r²SCAN+rVV10 gives Im-3m Li(100) on R-3c FeBO3(10-14) (remark: this method failed a lab check: work of separation) a work of interfacial separation of 2.23 J/m2. r2SCAN meta-GGA predicts that Ag7Al3 in Pm has a reflectance at 450 nm of 68 %, a reflectance at 550 nm of 70 %, a reflectance at 633 nm of 74 % and a reflectance at 650 nm of 76 %. GGA-PBEsol predicts that chalcopyrite CuAlSe2 (uniaxially strained by +1.5% along [110]) has a lowest optical-branch frequency at the BZ center (negative for an imaginary mode) of 60.73 1/cm. r2SCAN meta-GGA gives Hf2Cu5Zn5 in Pmmm a DOS at EF with SOC of 0.30 per eV per atom and a cohesive energy with SOC of 3.41 eV per atom. r²SCAN+rVV10 predicts that RbKSiSe2S in C2/m has a calculated smallest valence-to-conduction band separation at the same k-point of 2.82 eV. r2SCAN meta-GGA predicts that BaCa2Au9 in R-3m has a Re(ε) at 633 nm of -11 and a dielectric loss factor ε″ at 633 nm wavelength of 8.5. r²SCAN-L predicts that In3Al2NP4 in Cm (remark: doubtful) has a directionally averaged hole effective mass (harmonic mean) of 0.252 m_0. PET-OMAD-S (machine-learned potential) predicts that MgPb3SnS5 in R3m (uniaxially strained by -2.4% along [0001]) has a ΔE vs. the undeformed cell of 2.177 meV/atom and a uniaxial tensile stress (negative in compression) of -1.139 GPa. optB88-vdW predicts that BaAgP in P63/mmc has a mean atomic volume of 26.9 Å^3/atom. Measurements on it find a volume of 25.76 Å³/atom (diffraction). r2SCAN meta-GGA gives AlB2-type GdSi2 a DOS at the Fermi level of 0.34 per eV per atom. r2SCAN meta-GGA predicts that germanium-site silicon adjacent to oxygen-site fluorine in rutile GeO2 in P42/mnm has an Eb (F_{O}^+1 + Si_{Ge}^0 ⇌ (F_{O}-Si_{Ge})^+1, positive = bound) of 0.11 eV. r²SCAN+rVV10 gives Rb2AsHCl6 in Cm a per-atom electron population of the occupied Rb(4p) states of 6.0, a rubidium 4p band centre (filled states only, valence band top at zero) of -9.29 eV, a per-atom electron population of the occupied As(4s) states of 1.9, an arsenic 4s band centre (filled states only, valence band top at zero) of -9.15 eV, a per-atom electron population of the occupied As(4p) states of 2.3 and a per-atom electron population of the occupied H(1s) states of 0.5. r²SCAN+rVV10 gives Cs2TaCl6 in Fm-3m an energy above the ground-state hull of 0.0 meV/atom, a cohesive energy of 4.02 eV per atom, a theoretical density of 4.11 g/cm3 and a spin-orbit-corrected formation energy per atom of -2.045 eV per atom. In the lab, it shows a formation enthalpy of -1711 kJ/mol, or -1.97 eV/atom (single crystal, 298 K). r2SCAN meta-GGA gives the (110) surface of BaCa2(CO3)2F2 in Cmcm (ending in O over C) a Δz of surface O (positive away from the slab center) of -0.07 angstrom. r2SCAN meta-GGA predicts that Sc2MnCuC in P4/mmm has an electric field gradient (EFG) Vzz at carbon nuclei of -0.72 ×10²¹ V/m² and a ηQ(C) of 0.00. HSE12 predicts that NbOsBi in F-43m (on the lattice of NbOsSb) has a calculated Eg (direct) of 2.414 eV. r2SCAN meta-GGA predicts that BaRhPdSb2 in P4/nmm has a Ba 5d partial density of states at the Fermi level per eV per Ba atom of 0.44, a Rh 4d partial density of states at the Fermi level per eV per Rh atom of 0.55, a Pd 4d partial density of states at the Fermi level per eV per Pd atom of 0.36, a Sb 5s partial density of states at the Fermi level per eV per Sb atom of 0.047 and a Sb 5p partial density of states at the Fermi level per eV per Sb atom of 0.49. r2SCAN meta-GGA gives K2Ga2As2O7 in P-3m1 a valence-band separation Ev1 − Ev2 of 0.00 eV. r²SCAN + SOC predicts that In2Se3 in I41md has a valence-band spin-splitting energy of 0.00 meV and a conduction-band spin splitting of 0.00 meV. r²SCAN+rVV10 predicts that CN2S2Cl2 in P21/m has a magnetic moment of 0.00 μ_B/atom. r²SCAN+U predicts that hexagonal FeInO3 has a net magnetization after relaxing the spin orientations of 0.00 T and a ΔE = E(FM) − E(lowest order, noncollinear included) of 202 meV per magnetic atom. r2SCAN meta-GGA gives AgC5O3NH4S in C2 a powder d_eff of 1.05 pm/V, a max. d_SHG (all polarizations parallel) of 1.83 pm/V and a Miller's rule coefficient Δ of 0.099 pm/V. r2SCAN meta-GGA gives Y2MgAg4Al3 in P-4m2 a hyperbolic bandwidth of 0.00 eV and an avg. Im ε_inter for λ from 800 to 2500 nm of 28. r2SCAN meta-GGA gives Ti2CrMn(110) in Fm-3m a surface energy σ of 2.14 J/m2. r2SCAN meta-GGA gives Ba3InGa4 in C2/m a worst-axis ρ0λ of 48.9 ×10⁻¹⁶ Ω m². r2SCAN meta-GGA gives CaLa2PbO6 in R-3 a mean atomic volume of 15.5 Å^3/atom. r²SCAN+rVV10 gives Ba4SnSb4 in P42/nmc (at 600 K) a single-grain lattice thermal conductivity κl (a axis, 100 nm grain) of 0.54 W m⁻¹ K⁻¹, a phonon thermal conductivity in the b direction inside one 100 nm grain of 0.54 W m⁻¹ K⁻¹ and an intragrain lattice thermal conductivity along c for a grain size of 100 nm of 0.45 W m⁻¹ K⁻¹. G0W0 with spin-orbit coupling gives BaGe2Te5 in R32 a calculated electronic band gap of 1.36 eV. r²SCAN+rVV10 gives C9H10O4 in P-1 a B/G of 2.16, a longitudinal sound velocity vL of 4.06 km s⁻¹, a transverse sound velocity of 2.18 km s⁻¹, an average acoustic velocity of 2.43 km s⁻¹, a Debye characteristic temperature of 354 K and a glass limit of κ_lat of 1.1 W m⁻¹ K⁻¹. HSE06+BSE predicts that Ta2O5 in Cmmm (relaxed from Cmmm) has an electron–hole binding energy of the lowest direct excitonic state of 0.504 eV and a BSE refractive index at 589 nm of 2.347. In the lab, Ta2O5 (phase not stated) shows a refractive index of 2.24 (single crystal, at 514.5 nm). r2SCAN meta-GGA predicts that BaSr2TiO5 in Immm has a Froehlich coupling parameter of the electron polaron of 4.57, an electron polaron binding energy of 296 meV, a hole Fröhlich parameter αh of 4.22, a binding energy E_pol of a hole polaron of 280 meV and an average ħω_LO of 61 meV. r²SCAN+rVV10 gives Cr2MnAs2 in C2/m a maximum atomic magnetic moment μ_max of 3.74 μ_B, a saturation magnetization of 0.00 T, a Fermi-level spin polarization magnitude of 0.00 % and a ferromagnetic stabilization energy relative to the lowest competing magnetic order of -230 meV per magnetic atom.